{"formula": "(111) Heusler Ru2MnGa surface", "sg": "Fm-3m, cubic", "case": "top layer a half-occupied layer of Ru, then Ga", "xc": "r²SCAN", "work function [eV]": 4.55}
{"formula": "orthorhombic RuCuZnAl", "sg": "Pmmm, orthorhombic", "xc": "r²SCAN", "unscreened plasma energy of free electrons [eV]": 5.48, "least unscreened plasma energy over polarisations [eV]": 4.81, "lowest plasmon [eV]": 18.89, "plasmonic quality −ε1/ε2 at 633 nm": 0.13, "sunlight absorbed by an opaque piece [%]": 44, "daylight through a 10 nm film [%]": 40}
{"formula": "tetragonal Sr2ScPt4Si3", "sg": "P-4m2, tetragonal", "xc": "r²SCAN", "electrons per atom (filled shells, Sc 3d)": 1.9, "band centre from the Fermi level (filled shells, Sc 3d) [eV]": -2.72, "electrons per atom (filled shells, Pt 5d)": 9.1, "band centre from the Fermi level (filled shells, Pt 5d) [eV]": -3.99, "electrons per atom (filled shells, Si 3p)": 3.1, "band centre from the Fermi level (filled shells, Si 3p) [eV]": -3.66}
{"formula": "rhombohedral Sn2Ge4Te7", "sg": "R-3m, rhombohedral", "xc": "r2SCAN+rVV10", "interband ε2 (0.5 eV)": 65, "interband ε2 (0.75 eV)": 22, "interband ε2 (1 eV)": 6.7, "interband ε2 (1.25 eV)": 5.3, "interband ε2 (1.5 eV)": 14, "interband ε2 (2 eV)": 50}
{"formula": "Cd2TeSe", "sg": "I-42d", "case": "(001) surface, ending in half a plane of Cd over TeSe, from the bulk band edges", "xc": "r2SCAN+rVV10", "surface electron affinity [eV]": 4.42}
{"formula": "BaAg4Al4", "sg": "P42/nmc", "xc": "r²SCAN", "resistivity times mean free path along worst axis [×10⁻¹⁶ Ω m²]": 30.7}
{"formula": "AgGaSiS4", "sg": "I-4", "case": "at 300 K", "xc": "r²SCAN", "frequency below which heat is carried (50%) [cm-1]": 28, "frequency below which heat is carried (90%) [cm-1]": 99}
{"formula": "hexagonal YAu4Zn6", "sg": "P-6m2, hexagonal", "xc": "r²SCAN", "bulk modulus [GPa]": 108}
{"formula": "orthorhombic strontium selenogallate", "sg": "Cccm, orthorhombic", "case": "positive charge carriers (holes)", "xc": "r2SCAN+SOC", "Seebeck coefficient at 300 K (doping 1e+18 per cm³) [μV/K]": 610, "Seebeck coefficient at 300 K (doping 1e+19 per cm³) [μV/K]": 413, "Seebeck coefficient at 300 K (doping 1e+20 per cm³) [μV/K]": 221, "Seebeck coefficient at 300 K (doping 1e+21 per cm³) [μV/K]": 63}
{"formula": "wüstite (iron(II) oxide)", "case": "at the r2SCAN+U geometry", "xc": "r2SCAN with its own U and V", "spin moment of Fe [μB]": 3.42, "measured": "ordered moment 4.03 μB (for Fe, for the composition Fe₀.₉₉O, at 8 K, by neutron diffraction, on a powder)"}
{"formula": "triclinic Bi25GaO39", "sg": "P1, triclinic", "case": "antisite Ga on the Bi sublattice, Wyckoff site 1a, x = 0.25, y = 0.07, z = 0.58", "xc": "r2SCAN with HSE06 band edges", "remark": "further charges may be stable", "transition level above valence band (0/-2) [eV]": 2.80, "transition level below conduction band (0/-2) [eV]": 0.62}
{"formula": "pyrochlore europium hafnate", "xc": "r²SCAN", "effective density of valence states at 300 K [per cm³]": 2.6e+20, "distance to the next valence band of its spin [eV]": 0.00, "distance to the valence top of the other spin [eV]": 0.41}
{"formula": "MoReSi", "sg": "P-62m", "xc": "PET-OMAD-S (machine-learned potential)", "lowest optical phonon at the zone centre (negative if imaginary) [cm⁻¹]": 82.20}
{"formula": "CaP", "sg": "P-62m", "case": "interstitial H", "xc": "r2SCAN with HSE06 band edges", "remark": "further charges may be stable", "transition level above valence band (+1/-1) [eV]": 0.10, "transition level below conduction band (+1/-1) [eV]": 0.90}
{"formula": "tetragonal LiEu2", "sg": "I4/mmm, tetragonal", "xc": "r²SCAN", "net moment [μB/atom]": 0.00}
{"formula": "a-Ge48Te12Se40", "xc": "r2SCAN+rVV10", "remark": "a learned potential made the glass; this method failed its lab check; its conductivities tend to be low", "Allen-Feldman thermal conductivity (600 K) [W/(m K)]": 0.190}
{"formula": "orthorhombic RbBaCrF6", "sg": "Imma, orthorhombic", "xc": "r2SCAN+U", "energy of formation [eV/atom]": -3.44}
{"formula": "monoclinic IrSiS", "sg": "P21, monoclinic", "xc": "r²SCAN", "remark": "signs depend on the cell's orientation", "second-harmonic coefficient (d22) [pm/V]": 127, "second-harmonic coefficient (d16) [pm/V]": 17.7, "second-harmonic coefficient (d23) [pm/V]": -4.71, "second-harmonic coefficient (d14) [pm/V]": 1.75}
{"formula": "rhombohedral indium monotelluride", "sg": "R3m, rhombohedral", "case": "ε_biax = -1.5% in the (0001) plane", "xc": "r2SCAN+D3(BJ)", "lowest optical phonon at the zone centre (negative if imaginary) [cm⁻¹]": 34.35}
{"formula": "rhombohedral Na3U4O12", "sg": "R-3, rhombohedral", "xc": "r2SCAN+U shifted to the HSE06 gap", "refractive index at long wavelengths": 2.03, "electronic permittivity": 4.13, "refractive index at 589 nm": 2.09, "birefringence at long wavelengths": 0.001, "birefringence at 589 nm": 0.001, "Abbe number": 25}
{"formula": "AgTiF6", "sg": "C2/m", "xc": "r2SCAN+rVV10", "nearest neighbours (Ti–F) [Å]": 1.83, "nearest neighbours (Ag–F) [Å]": 2.09}
{"formula": "monoclinic tin niobate", "sg": "C2/c, monoclinic", "xc": "r2SCAN with independent particles and HSE06's gap, at long wavelengths", "long-wave birefringence by independent particles": 0.222, "long-wave refractive index by independent particles": 2.45}
{"formula": "trigonal Zr3S2Se4", "sg": "P-3m1, trigonal", "xc": "r²SCAN", "computed band gap [eV]": 0.64}
{"formula": "double perovskite Ca2FeOsO6", "sg": "P21/c", "xc": "r2SCAN+U", "bulk modulus [GPa]": 180}